Calculated properties

* RuInZn₂O₆ (C2/c, #15): r2SCAN mean spins with what they induce (Ru) 2.85 μB
* SnNaClF₂ (P2₁/m, #11): r2SCAN + spin-orbit coupling valence spin splitting 0.00 meV, valence spin splitting coefficient α 0.00 eV Å, conduction spin splitting 0.00 meV, conduction spin splitting coefficient α 0.00 eV Å
* Bi₃Li₂KS₆ (C2/m, #12): HSE06 theoretical least direct gap 2.17 eV, theoretical band gap with spin-orbit coupling 1.37 eV, theoretical least direct gap with spin-orbit coupling 1.60 eV
* AuTiZr₂ (Ama2, #40): r2SCAN plasma frequency 2.57 eV, rms Fermi velocity 2.31 ×10⁵ m/s, resistivity times mean free path 18.7 ×10⁻¹⁶ Ω m², lowest plasma frequency 2.36 eV, highest plasma frequency 2.68 eV, resistivity times mean free path along best axis 17.4 ×10⁻¹⁶ Ω m²
* Ca₂NF (Fd3̄m, #227), N-on-F antisite defect, at the defect's most favorable μ limit: r2SCAN with HSE06 band edges (remark: further charges may be stable) formation energy with Fermi level at valence band top (charge -1) 2.11 eV, formation energy with Fermi level at valence band top (charge -2) 3.46 eV
* HfSbTe₄ (P2/m, #10): rev-vdW-DF2 density of states within about 0.4 eV of the Fermi level 0.495 states/eV per atom, energy relative to the C2/m order with 67% unlike pairs 5.967 meV/atom
* CuMoCa₂ (P2/m, #10): r2SCAN density 3.64 g/cm³, energy above competing phases 99 meV/atom, cohesive energy 3.39 eV/atom, states at Fermi level 0.67 per eV per atom
* ZrTiInN (P-3m1), (10-11) surface, ending in Zr over N and, on the other side, ending in In over Ti and N: r2SCAN mean surface energy 1.62 J/m², mean tensile surface stress averaged over directions 2.2 N/m
* Ir₄FeLa₂P₃ (P4̄m2, #115): r2SCAN sizes of spin moments (with spin-orbit coupling, Fe) 2.81 μB
* Magnéli phase V₅O₉ (P1̄, #2): HSE06+D3 volume 9.9 Å³ per atom; vs measured: volume = 10.00 Å³/atom (diffraction)
* InNiTe₂ (I4̄2d, #122): r2SCAN+rVV10 electrons per atom (filled shells, Ni 3d) 8.9, band centre from the Fermi level (filled shells, Ni 3d) -1.55 eV, electrons per atom (filled shells, In 5s) 1.2, band centre from the Fermi level (filled shells, In 5s) -5.97 eV, electrons per atom (filled shells, In 5p) 1.7, electrons per atom (filled shells, Te 5s) 1.7
* VTiGdSrO₆ (P2₁, #4): r2SCAN (remark: the magnetic order is undecided) magnetic moment 0.50 μB per atom